Simulation summary

compound  space group  functional  remark  result  measured
tetragonal LiBO2  P41212  G0W0 with the Bethe-Salpeter equation (from r2SCAN)  estimated for the indirect exciton, with the direct one at 10.39 eV  calculated optical bandgap at the G0W0/BSE level 10.21 eV  LiBO2 (P21/c): optical gap = 7.56 eV (vacuum-UV transmission cutoff)
trigonal Na3Nb3O6(BO3)2  P31m  G0W0 with the Bethe-Salpeter equation (from r2SCAN)  estimated for the indirect exciton, with the direct one at 4.44 eV  calculated optical bandgap at the G0W0/BSE level 4.25 eV  -
RbCaH3  Pm-3m  G0W0 with the Bethe-Salpeter equation (from r2SCAN)  -  calculated optical bandgap at the G0W0/BSE level 5.44 eV; G0W0-BSE energy of the first direct exciton 5.44 eV; calculated exciton binding energy Eb accounted for in the optical band gap 0.78 eV  -
cubic BaSrZrSnO6  F-43m  G0W0 with the Bethe-Salpeter equation (from r2SCAN)  only a floor, since the binding energy is only a ceiling  calculated optical bandgap at the G0W0/BSE level 5.89 eV  -
cubic K2NaAlH6  Fm-3m  G0W0 with the Bethe-Salpeter equation (from r2SCAN)  estimated for the indirect exciton, with the direct one at 4.98 eV  calculated optical bandgap at the G0W0/BSE level 4.56 eV  -
tetragonal CsNa2PS4  I-42m  G0W0 with the Bethe-Salpeter equation (from r2SCAN)  -  calculated optical bandgap at the G0W0/BSE level 4.01 eV; G0W0-BSE energy of the first direct exciton 4.01 eV; S1 exciton binding energy on the G₀W₀ band structure 0.96 eV  -
tetragonal ordered Cd0.5Zn0.5S2C2N2  I-4  G0W0 with the Bethe-Salpeter equation (from r2SCAN)  estimated for the indirect exciton, with the direct one at 4.52 eV  calculated optical bandgap at the G0W0/BSE level 4.34 eV  -
tetragonal CsKO  P4/nmm  G0W0 with the Bethe-Salpeter equation (from r2SCAN)  -  calculated optical bandgap at the G0W0/BSE level 2.86 eV; G0W0-BSE energy of the first direct exciton 2.86 eV; calculated exciton binding energy Eb accounted for in the optical band gap 0.55 eV  -